First-principles data

As measured, AgSbTe2 (Fm-3m) has a density of 7.12 g/cm³ (X-ray density). Within DFT-r2SCAN, AgSbTe$_{2}$ (space group R-3m, no. 166) is found to have a density of 7.10 g/cm³ and a states at Fermi level of 0.225 per eV per atom.
Zr$_{2}$CS MAX phase (space group P6$_{3}$/mmc, no. 194) (ion: S, by: vacancy, directions: 1) was studied in a learned potential (on structures that it relaxed and DFT didn't), where its migration barrier for S by vacancies along the easiest path, by a learned potential equals 2.92 eV.
As measured, unstrained RuZr (Pm-3m) has a volume of 17.21 Å³/atom (diffraction). CsCl-type RuZr (under biaxial strain of -1.5% in the (001) plane) was studied in PET-MAD-S 1.6 (machine-learned potential), where its volume equals 17.1 Å³/atom.
Within r²SCAN+rVV10, InNaK$_{2}$As$_{2}$ (space group Ibam, no. 72) is found to have a calculated least direct gap of 1.18 eV.
Within DFT-r2SCAN, Zn$_{5}$Pt$_{4}$Ge$_{3}$ (space group P-42m, no. 111) is found to have a density of 10.62 g/cm³, an energy above competing phases of 37 meV/atom, a cohesive energy of 3.87 eV/atom and a states at Fermi level of 0.38 per eV per atom.
Ni3Zn5 (space group Cmmm) was studied in DFT-r2SCAN, where its density equals 8.64 g/cm³, its energy above competing phases equals 26 meV/atom, its cohesive energy equals 2.87 eV/atom and its states at Fermi level equals 0.42 per eV per atom.
Experimentally, Al (Fm-3m) has a shear modulus of 25 GPa (fcc, 298 K), a Young's modulus of 72 GPa (pure, soft), a C11 of 108 GPa (fcc) and a C12 of 62.6 GPa (single crystal, 293 K, ultrasonic). α-Al was studied in DFT-PBE, where its density of states within about 0.2 eV of the Fermi level equals 0.388 states/eV per atom, its mean Fermi velocity equals 14.99 10⁵ m/s, its shear modulus (Hill average) equals 32.40 GPa, its Young's modulus (Hill average) equals 85.45 GPa, its elastic constant C11 equals 115.3 GPa and its elastic constant C12 equals 60.24 GPa.
Measurements on Cu2BaS2 (Pnma) find a volume of 19.67 Å³/atom (diffraction). Within DFT-PBEsol, ThCr2Si2-type Cu$_{2}$BaS$_{2}$ is found to have a volume of 18.3 Å³/atom.
When TiB2 (P6/mmm) is measured, the C33 is 432 GPa (single crystal, dynamic resonance), the C44 is 250 GPa (hexagonal, single crystal, 298 K), the Poisson's ratio is 0.11 (ceramic, hot pressed), the longitudinal speed of sound is 11.4 km/s (polycrystal, 293 K, evaluation of measured elastic moduli) and the transverse speed of sound is 7450 m/s (ceramic, ultrasonic). Within DFT-PBEsol, AlB2-type TiB$_{2}$ is found to have an elastic constant C33 of 479.1 GPa, an elastic constant C44 of 276.4 GPa, a highest zone-centre vibration of the computed cell of 902.8 cm⁻¹, a Poisson's ratio (Hill average) of 0.118, a longitudinal speed of sound in a polycrystal of 11.70 km/s and a transverse speed of sound in a polycrystal of 7.696 km/s.
Within DFT-HSE06, Lu$_{2}$LiNaO$_{4}$ (space group Pmma, no. 51) is found to have a calculated least direct gap of 5.82 eV.
When Ni3Si (Pm-3m) is measured, a = 3.504 Å (Cu3Au type) and the density is 7.91 g/cm³ (X-ray). Ni3Si (space group Pm-3m) was studied in DFT-PBEsol, where its lattice constant a equals 3.461 Å, its density equals 8.178 g/cm³, its mean distance to the nearest neighbour equals 2.447 Å, its shortest distance from Si to its first shell of neighbours equals 2.447 Å and its longest distance from Si to its first shell of neighbours equals 2.447 Å.
Within r²SCAN+U, Cr$_{2}$FeO$_{7}$ (space group P1, no. 1) is found to have a net magnetic moment of 0.40 μB/atom.
Within DFT-PBEsol, Th$_{3}$C$_{2}$N (space group P-3m1, no. 164) is found to have a logarithmic mean energy of the phonons that couple of 27.4 meV, a London penetration depth without defects of 62 nm, a coherence length without defects of 39 nm, a spread of the superconducting gap over the Fermi surface of 14 % and a product of λ and the phonons' mean square energy of 778 meV².
MgPbSnSe3 (space group P3m1) was studied in LAK (remark: doubtful), where its mean electron effective mass equals 0.30 m_e.
CuCsF$_{4}$ (space group I4/mcm, no. 140) was studied in DFT-r2SCAN, where its density equals 4.81 g/cm³, its energy above competing phases equals -20 meV/atom and its cohesive energy equals 3.55 eV/atom.
Experimentally, YB2 (P6/mmm) has a volume of 11.98 Å³/atom (diffraction). Within DFT-r2SCAN, YB$_{2}$ (space group I4/mmm, no. 139) is found to have a volume of 15.8 Å³/atom.